Simulation summary

Crystal; Space group; System; Method; Result; experimental value
c-zirconium(IV) oxide; -; -; r2SCAN+rVV10; B_0 262 GPa; ZrO2 (cubic, Fm-3m): bulk modulus = 239 GPa (film, nanostructure, nanocrystalline, 5-10 nm grains, stabilizer-free, derived from indentation, nanoindentation)
BaGa2As2O7; R-3; gap: G0W0; the Bethe-Salpeter equation (on r2SCAN's bands, from G0W0's gap); computed lowest dipole-allowed excitonic transition energy (using the G_0W_0 gap) 5.53 eV; -
Au3Tl3As2; R-3m; -; r2SCAN with spin-orbit coupling; E_inv (r2SCAN, negative for inverted bands) -0.44 eV; -
rhombohedral BiFeO3; R3c; +2% biaxial strain in the (0001) plane; DFT (PBE); cell volume per atom 13.1 Å³/atom; unstrained BiFeO3 (R3c): volume = 12.36 Å³/atom (296 K, diffraction)